[DFT (r2SCAN)] SnCo3Sc2 (No. 194): elastic constant (C11) = 220 GPa, elastic constant (C12) = 70.6 GPa, elastic constant (C13) = 78.8 GPa, elastic constant (C33) = 177 GPa, elastic constant (C44) = 36.2 GPa
[DFT (r2SCAN)] AcRbSiO4 (No. 11): electron density of states mass = 0.45 m_e, effective density of conduction states at 300 K = 7.6e+18 per cm³, distance to the next conduction band = 1.15 eV, hole mass = 4.3 m_e, hole density of states mass = 7.9 m_e, effective density of valence states at 300 K = 5.6e+20 per cm³
[GFN1-xTB (tight binding)] wurtzite SiGe (No. 186), [11-20]–[0001] shear strain: +2.4%: theoretical smallest direct gap = 1.032 eV
[DFT (r2SCAN)] Au12Ba (No. 139): elastic constant (C11) = 174 GPa, elastic constant (C12) = 80.3 GPa, elastic constant (C13) = 104 GPa, elastic constant (C33) = 134 GPa, elastic constant (C44) = 14.5 GPa, elastic constant (C66) = 7.3 GPa
[DFT (r2SCAN)] AuSc2S (No. 63): field gradient Vzz (S) = -2.06 ×10²¹ V/m², field gradient's asymmetry (S) = 0.85, quadrupole coupling size (S) = 3.46 MHz, highest NQR line (S) = 1.93 MHz
[DFT-LDA] 4H-zinc sulphide, +3.6% (0001) biaxial strain: energy relative to the unstrained cell = 23.51 meV/atom, mean in-plane stress, positive in tension = 5.272 GPa
[r²SCAN+rVV10] monolayer MoSSe (Se side down) supported on vanadium(100) (remark: the sheet didn't stay whole): unrelaxed work of separation = 3.41 J/m², spacing = 2.05 Å, work function of the contact = 3.79 eV, change of vacuum level on adding the sheet = 1.64 eV
[DFT (r2SCAN)] Eu2Cs5F13 (No. 12): nearest neighbours (Eu–F) = 2.17 Å, nearest neighbours (Cs–F) = 2.90 Å
[GW (G0W0@r²SCAN)] lithium carbodiimide (Li2CN2) (No. 139): theoretical band gap = 6.38 eV
[HSE06 + SOC] calcium hexaboride (CaB6) (No. 221), negative charge carriers (e⁻): highest power factor over relaxation time (300 K) = 7.1 ×10¹⁰ W/(m K² s), highest power factor over relaxation time (600 K) = 19 ×10¹⁰ W/(m K² s), highest power factor over relaxation time (900 K) = 35 ×10¹⁰ W/(m K² s)
[r²SCAN+U] Mg14NiVO16 (Pmmm): electron mass (along c) = 8.0 m_e
[DFT (r2SCAN)] Cr6WV5 (No. 65): volume = 12.9 Å³/atom
[DFT (r2SCAN)] ReYbSi2O7 (No. 5): electron density of states mass = 11 m_e, effective density of conduction states at 300 K = 9.5e+20 per cm³, distance to the next conduction band of its spin = 0.47 eV, hole density of states mass = 25 m_e, effective density of valence states at 300 K = 3.1e+21 per cm³, distance to the next valence band of its spin = 0.13 eV
[DFT (r2SCAN)] HfCu2Se3 (No. 12): static permittivity = 14.6
[DFT (r2SCAN)] Zn3AuBa2Ge4 (No. 115): permittivity at 633 nm (ε1) = 5.0, permittivity at 633 nm (ε2) = 17
[r²SCAN + SOC] strontium zinc oxide (SrZnO2) (No. 62), negative charge carriers (e⁻): highest power factor over relaxation time (300 K) = 2.4 ×10¹⁰ W/(m K² s), highest power factor over relaxation time (600 K) = 6.7 ×10¹⁰ W/(m K² s), highest power factor over relaxation time (900 K) = 12 ×10¹⁰ W/(m K² s)
[DFT (r2SCAN)] Rh5Mg4Y (No. 123): shear modulus = 58.8 GPa, Young's modulus = 152 GPa, Poisson ratio = 0.29, density = 7.37 g/cm³, hydrostatic bulk modulus = 123 GPa, universal anisotropy index = 0.09
[r²SCAN with HSE06 band edges] Ag2GaAlO4 (P-3m1), Ga on Ag's site (remark: further charges may be stable): transition level above valence band (+2/+1) = 0.98 eV, transition level below conduction band (+2/+1) = 1.44 eV, transition level above valence band (+1/0) = 1.24 eV, transition level below conduction band (+1/0) = 1.19 eV
[r²SCAN+rVV10] BeAl2As2Te (P3m1): shear modulus = 43 GPa, Young's modulus = 108 GPa
[r²SCAN+rVV10 shifted to the HSE06 gap] rubidium disulfide (Rb2S2) (No. 71): onset of direct absorption at 1 per μm = 3.03 eV, theoretical onset above band gap = 0.27 eV, onset of direct absorption at 10 per μm = 4.67 eV, direct absorption at 589 nm = 0.00 per μm, efficiency of an ideal solar cell 0.5 μm thick by direct absorption = 3.6 %
[hybrid DFT (HSE06)] Rb2NaHoCl6 (I4/m) (remark: 4f levels left out): theoretical band gap = 6.80 eV
[r²SCAN+rVV10] SeBr2 (Fd-3m): electrons per atom (filled shells, Se 4p) = 3.8, band centre from the Fermi level (filled shells, Se 4p) = -3.03 eV, electrons per atom (filled shells, Br 4p) = 5.1, band centre from the Fermi level (filled shells, Br 4p) = -2.48 eV
[DFT (r2SCAN)] Sn2Si7C (R3m): lowest optical phonon at the zone centre (negative if imaginary) = 53.02 cm⁻¹
[DFT (r2SCAN)] SnGeSi4 (No. 156), at 4 gigapascals: lowest optical phonon at the zone centre (negative if imaginary) = 61.86 cm⁻¹, mean lattice thermal conductivity at 300 K = 52.84 W/(m K), lattice thermal conductivity across the c axis at 300 K = 60.29 W/(m K), lattice thermal conductivity along the c axis at 300 K = 37.95 W/(m K), mean lattice thermal conductivity at 300 K with a single isotope of each element = 62.43 W/(m K)
[DFT (r2SCAN)] Pt3Pd12Ni (No. 123): nearest neighbours (Ni–Pd) = 2.69 Å, nearest neighbours (Pd–Pd) = 2.69 Å, nearest neighbours (Pd–Pt) = 2.75 Å
[DFT (r2SCAN)] half-Heusler SnPtTi (remark: signs depend on the cell's orientation): ions' part of the Pockels coefficient (r41) = -0.80 pm/V
[hybrid DFT (HSE06)] cubic Th3P4-type titanium(IV) nitride: theoretical least direct gap = 1.04 eV
[optB88-vdW] antifluorite Mg2Sn (Fm-3m): elastic constant C33 = 75.0 GPa, elastic constant C44 = 33.2 GPa, elastic constant C66 = 33.2 GPa; vs experiment: C44 = 36.6 GPa
[DFT (r2SCAN)] Ni2LaGe (No. 166): states at the Fermi level = 0.61 per eV per atom
[r²SCAN+U] Y2NiFeO6 (P21/c): log moment slope with log volume = 0.10, hydrostatic bulk modulus = 185 GPa
[hybrid DFT (HSE06)] ScCeNa2Cl8 (No. 10): theoretical least direct gap = 4.18 eV
[DFT (r2SCAN)] potassium ditungstate (K2W2O7) (No. 64): volume = 17.3 Å³/atom; vs experiment: K2W2O7 (P21/c): volume = 14.36 Å³/atom (diffraction)